Calculated properties

beta-YbLaS3 was studied in SOGGA, where its average volume per atom equals 22.6 A^3/atom. In the lab, it shows a volume of 23.58 Å³/atom (diffraction).

Within DFT-PBEsol, SrBr2 in P63/mmc, #194 is found to have an enthalpy of formation of -2.13 eV per atom. Experiment gives SrBr2 (P4/n) a formation enthalpy of -171 kcal/mol (298 K).

Within r²SCAN+rVV10, In2ZnSeS3 in P1, #1 is found to have an average Zn vibrational frequency ωav of 145 cm-1, an average In vibrational frequency ωav of 127 cm-1, an average Se vibrational frequency ωav of 152 cm-1 and an average S vibrational frequency ωav of 252 cm-1.

GaSr2SiP in P21/m, #11 was studied in DFT-PBEsol, where its average volume per atom equals 27.2 A^3/atom.

Within WC, HfScIr2 in P42/mmc (remark: doubtful: it includes the strain energy of another functional's geometry) is found to have a ΔE vs. Fm-3m order of 7.071 meV/atom.

Within r²SCAN+SOC, valence-band holes in CdHgSe2 in P3m1, #156 (remark: The undoped crystal's own electrons and holes change the coefficient by 10 μV/K or more up to 10¹⁹ per cm³ at 300 K, up to 10¹⁹ at 600 K and up to 10²⁰ at 900 K, and the second set's often at heavier doping and lower temperature too. Those values, of which some even have their sign reversed, hang on the gap, and on giving electrons and holes the same relaxation time. r2SCAN usually makes a gap too narrow. HSE06 gives these bands a gap of 0.47 eV) is found to have a S at carrier concentration 1e+18 cm⁻³ and T = 300 K of -25 μV/K, a S at carrier concentration 1e+19 cm⁻³ and T = 300 K of 260 μV/K, a S at carrier concentration 1e+20 cm⁻³ and T = 300 K of 133 μV/K and a S at carrier concentration 1e+21 cm⁻³ and T = 300 K of 46 μV/K.

Within r²SCAN+U+rVV10, MnTl3Na3Cl8 in R-3m, #166 is found to have a Vzz at the Na nucleus of 0.33 ×10²¹ V/m², an EFG asymmetry parameter η at the Na site of 0.13, a magnitude of the Na quadrupole coupling constant of 0.838 MHz, a maximum sodium nuclear quadrupole resonance (NQR) frequency of 0.420 MHz, a Vzz at the Tl nucleus of -9.32 ×10²¹ V/m² and an EFG asymmetry parameter η at the Tl site of 0.35.

Within DFT-r2SCAN, Ru2Sc7Te2 in Imm2, #44 is found to have a G of 38.2 GPa, a tensile modulus of 98.9 GPa, a Poisson coefficient of 0.30, a density of 5.30 g cm⁻³, a bulk modulus (K) of 80.2 GPa and an elastic anisotropy index Aᵁ of 0.18.

Within rev-vdW-DF2, the (100) surface of VHfGe in P4/nmm, #129 (film 3.7 angstroms in thickness) (remark: doubtful: it includes the strain energy of another functional's geometry) is found to have a surface energy per unit area of 2.48 J m-2.

The (20-1) surface of AuNd2P2O in C2/m, #12 (top layer Nd, then P) was studied in DFT-r2SCAN, where its Δz of surface Nd (positive away from the slab center) equals -0.09 Å.

Within r²SCAN with HSE06 band edges, Si_Al in Al4Y2Sr6O15 in C2, #5 (4c site (0.01, 0.5, 0.23), most favorable growth conditions for this defect) (remark: further charges may be stable) is found to have a defect formation energy of the +1 charge state for EF at the valence band edge of -3.74 eV and a defect formation energy of the -1 charge state for EF at the valence band edge of 6.73 eV.

In3AgAs2Se2 in P-4m2, #115 was studied in r²SCAN+rVV10, where its axial strain εa (%) at a volume strain of 1% equals 0.33 and its percent expansion of the c axis for 1% volume expansion equals 0.35.

NiSi2(110)/Si(110) interface with Zr substituted for Ni (sheet concentration of 1.59×10¹⁴ atoms/cm²) was studied in DFT-r2SCAN (remark: another sort of site lies lower; an idealized interface; this method failed its lab check), where its bulk-to-interface segregation energy ΔE_seg (NiSi2 bulk reference) equals -1.45 eV and its ΔSBH for electrons (doped − undoped) equals -0.17 eV.

N_S in wurtzite-kesterite ZnCu2SiS4 (Wyckoff site 2a, x = 0.16, y = 0.17, z = 0.5) was studied in r²SCAN with HSE06 band edges (remark: further charges may be stable), where its ZPL (e⁻ capture at q = 0) equals 2.34 eV, its relaxation energy for electron capture in charge state 0 equals 0.16 eV, its mean phonon energy ħω for electron capture at q = 0 equals 55 meV, its Huang–Rhys factor (lower bound) for electron capture in the 0 charge state equals 2.9, its classical CC-diagram barrier to nonradiative electron trapping by a defect of charge 0 equals 7.51 eV and its PL peak position for radiative electron capture by the 0 charge state equals 2.18 eV.

Rh(111) on a LaOCl(001) substrate was studied in r²SCAN+rVV10, where its vertical distance across the interface equals 2.45 Å.

Within r²SCAN+U shifted to the HSE06 gap, GaFeAg2O4 in P-3m1, #164 is found to have a long-wavelength refractive index of 2.36, an optical dielectric constant of 5.59, an index of refraction n for 589 nm light of 2.51, a birefringence Δn at long wavelengths of 0.102, a birefringence (λ = 589 nm) of 0.142 and a direct absorption onset at α = 1 μm⁻¹ of 2.83 eV.

Within DFT-HSE06, In4Fe in Im-3m, #229 is found to have a net spin moment of 0.58 μB per atom.

CrRh2Ge in Fm-3m, #225 was studied in DFT-r2SCAN, where its magnetic moment on the rhodium atom equals 0.42 μB and its magnetic moment on the chromium atom equals 3.04 μB.

Within DFT-HSE06, Tl3U3NpS8 in R-3m is found to have a theoretical band gap Eg of 0.00 eV.

Electrons in K2NaGaP2 in Ibam was studied in r²SCAN+SOC, where its maximum PF/τ at 300 K equals 22 ×10¹⁰ W/(m K² s), its maximum PF/τ at 600 K equals 48 ×10¹⁰ W/(m K² s) and its maximum PF/τ at 900 K equals 65 ×10¹⁰ W/(m K² s).

Within r²SCAN+U, monoclinic V2O3 is found to have a hole effective mass mh* at 12° from the (100) normal of 2.4 m₀, a hole effective mass along b of 11 m₀ and a hole band mass in a direction inclined at 12° to [001] of 11 m₀.

KTlW2O8 in C2/c was studied in DFT-r2SCAN, where its theoretical smallest same-k valence-to-conduction gap with SOC equals 2.64 eV.

Within DFT-HSE06, In2Ag2TeSe3 in C2, #5 is found to have an average volume per atom of 29.7 A^3/atom.

AuAgCl2 in C2/m, #12 was studied in r²SCAN+rVV10, where its in-plane conduction-band effective mass equals 0.69 m₀, its m*_DOS (electrons) equals 1.2 m₀, its CB effective density of states at 300 K equals 3.2e+19 per cm³, its E_CB2 − E_CB1 equals 1.03 eV, its hole effective mass equals 1.2 m₀ and its in-plane hole mass equals 1.0 m₀.

Er2CdS4 in Fd-3m was studied in LAK, where its lattice parameter a equals 11.260 Å. When it is measured, a = 11.1 Å (experimental value from ICSD).

Fe2ZnRbBr8 in C2/m, #12 was studied in r²SCAN+U+rVV10, where its average volume per atom equals 31.1 A^3/atom.

Within r²SCAN+U shifted to the HSE06 gap, CuTi3V2(PO4)6 in P1 is found to have a principal refractive index at 589 nm (axis inclined 58° to c) of 1.92, an index of refraction at 589 nm along a principal axis tilted 56° from b of 1.94 and a principal refractive index at 589 nm (axis inclined 32° to c) of 2.32.

Co6MoTa in P-6m2, #187 was studied in DFT-r2SCAN, where its enthalpy of formation equals 0.01 eV per atom.

Bi10Ca2O17 in Cm, #8 was studied in r²SCAN+rVV10, where its density equals 7.96 g cm⁻³.

Within DFT-r2SCAN, La substituting for Ca in CaC6 in P63/mmc (1 in 8) (remark: doubtful) is found to have a substitution energy E_sub of -0.38 eV.

Within DFT-r2SCAN, ZrAs2O7 in P-1, #2 is found to have a density of 3.61 g cm⁻³, an energy relative to competing phases of -26 meV/atom and a cohesive energy per atom of 5.14 eV per atom.

Within r²SCAN+D3(BJ), C16H8F6O6S2 in P-1, #2 (under 1.5 GPa) is found to have a theoretical direct band gap of 1.873 eV.